DFT results

Within PET-OMat-S (machine-learned potential), NiZnS2 (space group C2/m) is found to have a bulk modulus of 58 GPa.
KGe5As5P2 (space group Pmc2_1, no. 26) was studied in r²SCAN+rVV10, where its calculated least direct gap equals 1.60 eV.
Cd2FeO4 (space group Pbam) was studied in r²SCAN+U, where its calculated band gap equals 0.00 eV.
SrPd2Si2 (space group I4/mmm) (species: O2) was studied in r²SCAN, where its energy given off on taking up O2 equals 9.83 eV per molecule and its mass that the first step takes up as O2 equals 7.2 %.
bcc gold was studied in PBE, where its volume equals 18.2 Å³ per atom. When Au (Fm-3m) is measured, the volume is 16.88 Å³/atom (293 K, diffraction).
Within TPSS, L12 AgPt3 (space group Pm-3m, no. 221) is found to have a volume of 15.6 Å³ per atom. As measured, it has a volume of 14.83 Å³/atom (diffraction).
diamond cubic tin (uniaxially strained by +2% along [111]) was studied in revPBE+SOC, where its density of states within about 0.2 eV of the Fermi level equals 0.070 states/eV per atom.
Within r²SCAN+rVV10, β-TiCl3 (space group P63/mcm) is found to have a net moment of 0.00 μB per atom.
TaWAl4 (space group P4/mmm, no. 123) was studied in PBEsol, where its lowest optical phonon at the zone centre (negative if imaginary) equals 105.1 cm⁻¹.
Within r²SCAN+rVV10, Sr2(O2)(OH)2 (space group C2/m, no. 12) is found to have a net moment of 0.00 μB per atom.
Within PW91, wurtzite ZnO (space group P63mc) (-1% biaxial strain in the (0001) plane) is found to have an energy relative to the unstrained cell of 1.882 meV/atom and a mean in-plane stress, positive in tension of -2.188 GPa.
Within harmonic phonons in HSE06 (as a correction to r²SCAN's), gruzdevite (Cu6Hg3Sb4S12) is found to have a lowest optical phonon at Γ (negative if imaginary) by HSE06 of 38 cm⁻¹, a mean phonon frequency by HSE06 of 172 cm⁻¹, a top of the phonon spectrum by HSE06 of 358 cm⁻¹, a zero-point energy by HSE06 of 32.0 meV per atom, a root-mean-square displacement of Cu along one axis at 0 K by HSE06 of 0.0562 Å and a mean frequency of Cu's vibrations by HSE06 of 104 cm⁻¹.
CoMnVO4 (space group Imma) was studied in r²SCAN+U, where its volume equals 10.9 Å³ per atom.
gersdorffite-P213 (nickel arsenic sulfide) was studied in r²SCAN, where its volume equals 15.2 Å³ per atom. When it is measured, the volume is 15.34 Å³/atom (diffraction).
Within r²SCAN, BaPtSi3 (110) (space group I4mm, no. 107) is found to have a surface energy of 0.81 J/m².
Within r²SCAN, Hf2ZrB6 (space group P6/mmm, no. 191) is found to have an energy above competing phases of 2 meV/atom and a states at Fermi level of 0.08 per eV per atom.